1. ZrRuP₂ (space group Immm, #71): r2SCAN+rVV10 net magnetic moment 0.00 μB/atom
2. YSc₂Sn (space group Cmcm, #63): r²SCAN net magnetic moment 0.00 μB/atom
3. Ce₃NiGe₂ (space group Pnma, #62): r²SCAN net magnetic moment 0.66 μB/atom
4. La₂PdSiO₆ (space group C2/m, #12): r²SCAN net magnetic moment 0.00 μB/atom
5. Y3ZrN4 (space group Cmmm): r²SCAN net magnetic moment 0.00 μB/atom
6. Sr2PdSn6 (space group Cmce): GGA-PBEsol net magnetic moment 0.00 μB/atom
7. Co₂Pt₂Ni₃ (space group C2/m, #12), under uniaxial strain of +1.6% in the [010] direction: HSE03 net magnetic moment 1.12 μB/atom
8. LiCrV(PO₄)₂F₂ (space group P1, #1): r2SCAN+U net magnetic moment 0.27 μB/atom
9. CrAl₃ (space group I4/mmm, #139), under uniaxial strain of -1% in the [001] direction: HSE (remark: not the ground state) net magnetic moment 0.67 μB/atom
10. BaSrScFeO₆ (space group F4̄3m, #216), at the lattice parameters of BaSrScTiO₆: BLYP net magnetic moment 0.30 μB/atom
11. Cs2HfO2(O2) (space group Cmcm): r²SCAN net magnetic moment 0.00 μB/atom
12. Sc₃ZrAu₄ (space group Im3̄m, #229): revTPSS net magnetic moment 0.00 μB/atom
13. La₅Cu₅O₁₃ (space group P4/m, #83): r²SCAN net magnetic moment 0.00 μB/atom
14. La₈Te (space group P6̄2m, #189): r²SCAN net magnetic moment 0.16 μB/atom
15. L10 MnAl, under uniaxial strain of -0.5% in the [100] direction: HSE net magnetic moment 1.83 μB/atom
16. Cr2Co5Ir (space group I4/mmm): HISS (remark: doubtful: the cell isn't fully relaxed) net magnetic moment 2.14 μB/atom
17. TiTa₃S₆ (space group P6₃22, #182): r²SCAN net magnetic moment 0.00 μB/atom
18. L12 CrPd3 (space group Pm-3m), +2.25% shear strain between [110] and [001]: DFT-LDA (remark: not the ground state) net magnetic moment 0.61 μB/atom
19. Zr₂Co₃ (space group Immm, #71): r²SCAN net magnetic moment 0.00 μB/atom
20. NiFe (space group Pm3̄m, #221): HISS net magnetic moment 2.06 μB/atom; vs expt.: NiFe (alloy, Fm-3m): saturation moment per atom = 1.64 μB (magnetic induction)
21. La₂CoAuC (space group P4/mmm, #123): r²SCAN net magnetic moment 0.00 μB/atom
22. cubic perovskite KMnF3 (space group Pm-3m): r2SCAN+U net magnetic moment 0.00 μB/atom
23. Cr2SnBi4 (space group P-1): r2SCAN+rVV10 net magnetic moment 0.01 μB/atom
24. Zr₂VSe₆ (space group R3̄, #148): HSE12s net magnetic moment 0.19 μB/atom
25. VAlB₄ (space group Immm, #71): r²SCAN net magnetic moment 0.00 μB/atom
26. HgP2 (space group P63/mmc): r2SCAN+rVV10 net magnetic moment 0.00 μB/atom
27. Sn₂Sb₂O₅ (space group P2₁/c, #14): r2SCAN+rVV10 net magnetic moment 0.00 μB/atom
28. Co₄Ga₃Ge (space group R3, #146): r²SCAN net magnetic moment 0.40 μB/atom
29. AgSbTe (space group C2/m): r²SCAN net magnetic moment 0.00 μB/atom
30. V₃In (space group Pm3̄n, #223): GGA-PBEsol (remark: the magnetic order is undecided) net magnetic moment 0.10 μB/atom
31. Sc4Mg (space group I4/m): r²SCAN net magnetic moment 0.61 μB/atom
32. Rb₂NaCrF₆ (space group Fm3̄m, #225): r2SCAN+U net magnetic moment 0.30 μB/atom